| Formula | Symmetry | System | Functional | Remark | Result | lab value |
|---|---|---|---|---|---|---|
| orthorhombic CoNi2Rb2S4 | Fmmm, orthorhombic | - | HSE06 | - | calculated least direct gap 2.36 eV | - |
| cubic AsIn4Sb3 | P-43m, cubic | - | HSE06+D3 | - | calculated least direct gap 0.43 eV; calculated band gap with spin-orbit coupling 0.19 eV; density 5.87 g/cm³; energy above competing phases 17 meV/atom | - |
| NaB3H8 | Pmn21 | - | HSE06 | - | calculated least direct gap 7.05 eV; calculated band gap with spin-orbit coupling 6.94 eV | - |
| Cu6Se2S | C2/m | - | HSE06 | - | calculated least direct gap 0.65 eV; calculated band gap with spin-orbit coupling 0.48 eV; calculated least direct gap with spin-orbit coupling 0.66 eV | - |
| wittichenite BiCu3S3 | - | using the r²SCAN-relaxed structure | r2SCANh | - | calculated least direct gap 1.74 eV | BiCu3S3 (P212121): smallest direct gap = 1.18 eV (film, 80 K, optical absorption onset) |
| HgZn2Te3 | Imm2 | - | HSE06 | - | calculated least direct gap 1.28 eV; density 6.39 g/cm³; energy above competing phases 6 meV/atom | - |
| orthorhombic C8H7N3S2 | P212121, orthorhombic | - | HSE06 | - | calculated least direct gap 2.89 eV; calculated band gap with spin-orbit coupling 2.87 eV | - |
| trigonal CI2Sc2 | P-3m1, trigonal | - | HSE06 | - | calculated least direct gap 1.97 eV; calculated band gap with spin-orbit coupling 0.39 eV; calculated least direct gap with spin-orbit coupling 1.95 eV | - |
| C8H24F6N2Tc | R-3 | - | HSE06 | - | calculated least direct gap 5.90 eV | - |
| monoclinic Br2O2Pb | C2/m, monoclinic | - | HSE06 | - | calculated least direct gap 3.93 eV; calculated band gap with spin-orbit coupling 3.23 eV | - |
| triclinic F2HO4PZr | P-1, triclinic | - | HSE06 | - | calculated least direct gap 6.58 eV | - |
| rhombohedral As2EuGa2O7 | R32, rhombohedral | - | HSE06 | - | calculated least direct gap 2.71 eV | - |
| orthorhombic CrInMgS4 | Imma, orthorhombic | - | HSE06 | - | calculated least direct gap 2.68 eV | - |
| orthorhombic Ba5In4S7Te4 | Imm2, orthorhombic | - | HSE06 | - | calculated least direct gap 2.04 eV; calculated band gap with spin-orbit coupling 1.96 eV | band gap = 2.13 eV (optical absorption edge) |
| monoclinic CdLa2O6Pt | P21/c, monoclinic | - | HSE06 | - | calculated least direct gap 3.27 eV; calculated band gap with spin-orbit coupling 3.18 eV; calculated least direct gap with spin-orbit coupling 3.18 eV | - |
| pseudowollastonite-type O3SiSr | - | - | revPBE+D3 | - | calculated least direct gap 4.96 eV | - |
| rock-salt CaSe | Fm-3m | - | HSE06+D3 | - | calculated least direct gap 3.95 eV; calculated band gap with spin-orbit coupling 2.71 eV; density 3.98 g/cm³; energy above competing phases -397 meV/atom | smallest direct gap = 4.9 eV, band gap = 3.85 eV (NaCl type, single crystal, 2 K, indirect, X conduction band to Gamma valence band), density = 3.8 g/cm³ |
| monoclinic Na2O10Te2U | C2/m, monoclinic | - | HSE06 | - | calculated least direct gap 4.02 eV; calculated band gap with spin-orbit coupling 3.92 eV; calculated least direct gap with spin-orbit coupling 3.94 eV | - |
| orthorhombic Mg3MoN3 | Cmcm, orthorhombic | - | r2SCAN | - | calculated least direct gap 0.30 eV | - |
| rhombohedral CdO2Zn | R3m, rhombohedral | - | HSE06 | - | calculated least direct gap 1.41 eV; calculated band gap with spin-orbit coupling 1.40 eV | - |
| ZnAu2F8 | P21/c | - | GW (G0W0 from r2SCAN) | - | calculated least direct gap 5.55 eV; quasiparticle weight at valence top 0.77; quasiparticle weight at conduction bottom 0.79; calculated band gap with spin-orbit coupling 5.37 eV; calculated least direct gap with spin-orbit coupling 5.44 eV | - |
| hexagonal Fr2Te | P63/mmc, hexagonal | - | HSE06 | - | calculated least direct gap 2.01 eV | - |
| Cd2BeTe2I2 | C2 | - | HSE06 | - | calculated least direct gap 2.54 eV | - |
| CrNbO4 | C2/m | - | r2SCAN+U | - | calculated least direct gap 2.49 eV | CrNbO4 (alloy, P42/mnm): band gap = 2.39 eV (UV-vis diffuse reflectance) |
| trigonal F6PdRhTl | P312, trigonal | - | HSE06 | - | calculated least direct gap 3.19 eV | - |
| Nd2Zr3O9 | P-1 | - | HSE06 | 4f levels left out | calculated least direct gap 5.35 eV; calculated band gap with spin-orbit coupling 5.20 eV | - |
| monoclinic AlLi2MnS4 | P2/m, monoclinic | - | HSE06 | - | calculated least direct gap 0.98 eV | - |
| rhombohedral BaCl2O6Se2Zn2 | R-3m, rhombohedral | - | r2SCAN | - | calculated least direct gap 4.81 eV | - |
| Tl2PaPu2S6 | C2/m | - | r2SCAN+rVV10 | - | calculated least direct gap 0.17 eV; calculated band gap with spin-orbit coupling 0.14 eV | - |
| tetragonal Cs3O8Ta | I-42m, tetragonal | - | HSE06 | - | calculated least direct gap 5.63 eV | - |
| C5H4N2O5Pb | P21/c | - | HSE06 | - | calculated least direct gap 3.84 eV; calculated band gap with spin-orbit coupling 3.81 eV; calculated least direct gap with spin-orbit coupling 3.81 eV | - |
| Ca3TiO5 | R-3m | - | r2SCAN | - | calculated least direct gap 4.09 eV | - |